Q: What does HSE give for Zr on Si's site in amorphous Si4O5N2 (mean over sites) (remark: this method failed its lab check in oxides; a learned potential made the glass; HSE06 spreads holes too much in silica; the carrier often lies away from the defect)?
A: The transition level ε(+1/0) measured from the VBM is 0.24 eV, the transition level ε(+1/0) measured down from the CBM is 5.21 eV, the transition level ε(0/-1) measured from the VBM is 4.56 eV and the transition level ε(0/-1) measured down from the CBM is 0.90 eV.

Q: What does HSE give for GaNi2Hf2Sb (space group #122)?
A: The highest Γ-point phonon frequency of the simulation cell is 249.8 cm-1.

Task: estimate the r2SCAN+rVV10 result for TaWS3Se (space group #156).
Answer: lowest ω_opt(Γ) (< 0 if imaginary) 24.82 cm-1

Q: What does r²SCAN give for RhPtBa2N2 (space group #47)?
A: The heat of formation is -0.7 eV per atom.

Task: estimate the MACE-MPA-0 (machine-learned potential) result for HgCd3STe3 (space group Amm2) (remark: without LO-TO splitting).
Answer: highest Γ-point phonon frequency 225 cm-1

Q: What does r2SCAN+D3 give for MnPb2O4 (space group #114)?
A: The mean atomic volume is 15 Å3/atom.
In the lab, it shows a volume of 14.98 Å³/atom (diffraction).

Q: What does r²SCAN give for RhK6F12 (space group #2)?
A: The local magnetic moment on Rh is 0.59 μB.

Task: estimate the r²SCAN result for LiMgCuSn (space group F-43m).
Answer: mean atomic volume 17 Å3/atom

Q: What does r²SCAN give for ZnCu2O4 (space group #2)?
A: The hull distance is 43 meV per atom, the cohesive energy is 3.83 eV per atom and the ρ is 5.98 g/cc.

Q: What does r2SCAN+rVV10 give for PdLiRbCl6 (space group #149)?
A: The in-plane (ab) electron effective mass is 9.0 m0 and the electron effective mass along c is 10 m0.

Q: What does HSE give for Pt12In3Bi (space group P4/mmm)?
A: The calculated VBM–CBM gap is 0.0 eV.

Q: What does r2SCAN with HSE06 band edges give for Al vacancy in BeAl2SiN4 (space group I-42m)?
A: The no. of unpaired e⁻ (charge -2) is 1 and the no. of unpaired e⁻ (charge -3) is 0.00.

Task: estimate the r2SCAN shifted to the HSE06 gap + SOC result for TlC3H2Se (space group P-1).
Answer: principal index of refraction at λ = 589 nm with vibration direction 38° from c 2.87, 589 nm refractive index along an indicatrix axis inclined at 17° to a 3.06 and refractive index at 589 nm in a direction 23° from the b axis 3.16

Q: What does r2SCAN+rVV10 give for the (130) surface plane of CuYBaSe3 (space group #63) (outermost layer Cu, subsurface Ba, from the bulk band edges)?
A: The VBM depth below vacuum is 4.1 eV.

Q: What does r2SCAN+rVV10 give for the (11-20) surface plane of InZnSbSe (space group #160)?
A: The VBM depth below vacuum is 4.9 eV.

Q: What does r2SCAN+rVV10 give for ReK2OBr5 (space group #107)?
A: The calculated VBM–CBM gap is 1.0 eV.

Task: estimate the r²SCAN result for Ca3La3(BO3)5 (space group P63mc).
Answer: ν of the strongest IR band 1201 cm-1, IIR of the strongest band 3856 km/mol, total infrared intensity 21315 km/mol and highest polar LO phonon frequency 1375 cm-1

Q: What does r²SCAN give for PdNi3Mg4 (space group #166)?
A: The Ni 3d partial density of states at the Fermi level per eV per Ni atom is 0.33 and the Pd 4d partial density of states at the Fermi level per eV per Pd atom is 0.11.

Q: What does GGA-PBEsol give for AlGeP (space group #8) (remark: doubtful)?
A: The average electronic part of the relative permittivity is 11.47 and the orientationally averaged refractive index in the long-wavelength limit is 3.387.

Q: What does r²SCAN give for tetragonal Al3Zr?
A: The resistivity ρa at room temperature is 8.5 μΩ-cm and the ρ (I ∥ c) at room temperature is 17 μΩ-cm.
As measured, it has a resistivity of 17 μΩ cm (293 K).

Q: What does HSE give for a defect pair of Al incorporated on the Ga sublattice and an In-site vacancy in ZnGaInO4 (space group #10) (ordered alloy) (remark: Al_Ga–v_In(-2) can rearrange into a lower defect; Al_Ga–v_In can rearrange into a lower defect)?
A: The metastable transition level ε(-1/-2) measured from the VBM is 1.26 eV and the metastable transition level ε(-1/-2) measured down from the CBM is 1.72 eV.

Q: What does r2SCAN+rVV10 give for Pd3CaSr2Sb4 (space group #115)?
A: The Sr 4d partial density of states at the Fermi level per eV per Sr atom is 0.22, the Ca 3d partial density of states at the Fermi level per eV per Ca atom is 0.35, the Pd 4d partial density of states at the Fermi level per eV per Pd atom is 0.43, the Sb 5s partial density of states at the Fermi level per eV per Sb atom is 0.046 and the Sb 5p partial density of states at the Fermi level per eV per Sb atom is 0.55.

Q: What does r²SCAN give for the (112) surface plane of Fe11VY (space group #44)?
A: The E_surf is 2.3 J m-2.

Q: What does LDA give for GaCr2C MAX phase (space group #194) ((0001) plane strained biaxially by -3%, remaining dimensions unchanged)?
A: The DOS within ~0.2 eV of EF is 0.699 states/eV per atom.

Task: estimate the r²SCAN result for Ni5CaP3 (space group #63).
Answer: unscreened Drude plasma energy 2.55 eV, smallest principal value of unscreened ħω_p 2.20 eV, lowest plasmon energy 18.75 eV, plasmonic FOM (−Re ε/Im ε) at 633 nm 0.05, solar-weighted absorptance of an optically thick sample 44 % and luminous transmittance of a 10 nm thick film 28 %

Q: What does r2SCAN with HSE06 band edges give for the a-ZrO2/Ru3Pt interface (remark: a learned potential made the glass; doubtful)?
A: The ΦBp is 3.266 eV.

Q: What does HSE give for W3Ti2Ta (space group #123)?
A: The heat of formation is 0.1 eV per atom.

Task: estimate the r2SCAN with HSE06 band edges result for ScW on amorphous Al2O3 (remark: a learned potential made the glass; doubtful).
Answer: ΦBp 4.96 eV

Q: What does DD-RSH-CAM with spin-orbit coupling give for cristobalite-like GeSe2 (space group #122)?
A: The calculated difference between the lowest direct and fundamental band gaps (E_dir − Eg) in DD-RSH-CAM is 0.37 eV.

Q: What does r²SCAN give for RhBiSe (space group #198)?
A: The NN Rh–Se separation is 2.56 Å and the NN Bi–Rh separation is 2.70 Å.

Task: estimate the r²SCAN result for TlHF2 (space group #140).
Answer: hull distance 0.0 meV per atom, cohesive energy 3.37 eV per atom, ρ 6.61 g/cc and formation energy E_f calculated with spin–orbit coupling (SOC) -1.778 eV per atom

Q: What does r2SCAN+U give for MnLiAsO4 (space group #62)?
A: The ratio of bulk modulus to shear modulus is 2.02, the longitudinal elastic wave velocity (vl) is 5.80 km s⁻¹, the vt is 3.16 km s⁻¹, the mean acoustic wave velocity is 3.53 km s⁻¹, the Debye temperature TD is 464 K and the minimum lattice thermal conductivity is 1.3 W/m·K.